DFT-r2SCAN predicts that Ba1 Mg2 Pd3 (P6/mmm) has a plasma frequency ω$_{p}$ of 4.57 eV, an rms electron group velocity at E$_{F}$ of 7.25 ×10⁵ m/s, an electrical resistivity times electron MFP of 17.9 ×10⁻¹⁶ Ω m², a smallest principal plasma frequency of 3.55 eV, a maximum plasma frequency of 6.11 eV and a ρ × λ (best axis) of 10.9 ×10⁻¹⁶ Ω m². r²SCAN+rVV10 gives C$_{30}$H$_{16}$Cl$_{2}$CuN$_{4}$O$_{4}$ (P$\bar{1}$) an EFG tensor eigenvalue V$_{zz}$ for Cu of -9.59 ×10²¹ V/m², an EFG asymmetry parameter η at the Cu site of 0.04, a magnitude of C$_{Q}$(Cu) of 51.0 MHz, a highest Cu NQR frequency of 25.5 MHz, an EFG tensor eigenvalue V$_{zz}$ for Cl of 14.5 ×10²¹ V/m² and an EFG asymmetry parameter η at the Cl site of 0.13. DFT-r2SCAN predicts that Al3 B4 La1 O12 (R32) has a B 2p orbital occupancy per atom of 1.0, an occupied B 2p band centre relative to the VBM of -4.85 eV, an O 2p orbital occupancy per atom of 5.0 and an occupied O 2p band centre relative to the VBM of -3.15 eV. DFT-r2SCAN predicts that Rb2Pb2Ti2O7 (P-3m1) has an EFG tensor eigenvalue V$_{zz}$ for Ti of 3.39 ×10²¹ V/m², an EFG asymmetry parameter η at the Ti site of 0.00, a magnitude of C$_{Q}$(Ti) of 20.3 MHz and a highest Ti NQR frequency of 4.34 MHz. DFT-r2SCAN gives Cu12 Rh5 Sr2 (R$\bar{3}$m) an average Bader volume of Sr of 17.1 Å³, an average Bader volume of Rh of 16.3 Å³ and an average Bader volume of Cu of 13.8 Å³. PET-OMat-S (machine-learned potential) gives Ag3 Ba1 In1 (I4mm) a ΔE$_{f}$ of -0.24 eV per atom. r²SCAN+rVV10 predicts that C$_{12}$H$_{21}$BrO$_{3}$ (P$\bar{1}$) has an energy above the convex hull of 113 meV atom⁻¹, a cohesive energy (E$_{coh}$) of 4.40 eV per atom and a theoretical density of 1.56 g/cc. HSE06 with spin-orbit coupling predicts that Ag2 Ba4 Bi2 Pb1 Se2 Te4 (R$\bar{3}$m) has a computed energy gap of 0.13 eV. DFT-r2SCAN gives Cl2 Cs1 (I4/mmm) ([100] axis strained by -1.5%, remaining dimensions unchanged) a softest optical mode frequency at q = 0 (negative if unstable) of 21.31 cm-1, a one-third of the trace of the high-frequency dielectric tensor of 3.006 and a n$_{avg}$ (long-wavelength limit, mean over directions) of 1.734. DFT-r2SCAN predicts that Al1 Cd1 Ga1 Pd5 (I4mm) has a mean density of states in a window of roughly ±0.2 eV centred on E$_{F}$ of 0.332 states/eV per atom. r²SCAN+U gives Co2SiO4 (Imma) a ratio of bulk to shear moduli (K/G) of 2.29, a longitudinal wave speed c$_{L}$ of 7.75 km/s, a shear wave velocity of 4.07 km/s, a Debye sound velocity v$_{D}$ of 4.55 km/s, a Debye temperature (Θ$_{D}$) of 631 K and a minimum lattice contribution to the thermal conductivity of 1.9 W/mK. When Co2SiO4 (Pnma) is measured, the mean speed of sound is 4.039 km/s (measured elastic constants). When Co2SiO4 (olivine, Pnma) is measured, the longitudinal speed of sound is 7.004 km/s (single crystal, 298 K, Hill average of single-crystal constants, resonance), the transverse speed of sound is 3.63 km/s (298 K, Hill average from measured single-crystal elastic constants, resonance) and the Debye temperature is 551 K (298 K, from elastic constants, from Hill average of measured single-crystal elastic constants, resonance). r²SCAN+rVV10 predicts that K2 Pt1 Se2 (Immm) has an electron band mass of 0.55 m₀. DFT-r2SCAN gives Sr3NiZn2 (Pnma) a NN Ni–Zn separation of 2.48 Å, a NN Sr–Zn separation of 3.12 Å and a NN Sr–Ni separation of 3.14 Å. DFT-r2SCAN predicts that As1 Ca1 Ni2 Si1 (I4mm) has an average Bader volume of Ca of 12.7 Å³, an average Bader volume of Ni of 14.0 Å³, an average Bader volume of Si of 16.0 Å³ and an average Bader volume of As of 21.2 Å³. r²SCAN+rVV10 predicts that Au1 Ba2 Cu1 P2 (P$\bar{6}$m2) has an orbital-resolved DOS at E$_{F}$ for Ba 5d (eV⁻¹ per Ba atom) of 0.22, an orbital-resolved DOS at E$_{F}$ for Cu 3d (eV⁻¹ per Cu atom) of 0.008, an orbital-resolved DOS at E$_{F}$ for Au 5d (eV⁻¹ per Au atom) of 0.052 and an orbital-resolved DOS at E$_{F}$ for P 3p (eV⁻¹ per P atom) of 0.084. DFT-r2SCAN predicts that C2 Na1 O2 (P2$_{1}$/c) (absolute temperature 300 K) has a lattice thermal conductivity (k$_{L}$) of 1.4 W/mK, a κ$_{L}$ (isotopically pure) of 1.4 W/mK, a lattice thermal conductivity κ$_{L}$ for 100 nm grains of 1.2 W/mK, a thermal diffusivity α (lattice only) of 0.65 mm²/s and a C$_{V}$ per unit volume of 2.11 MJ/(m³ K).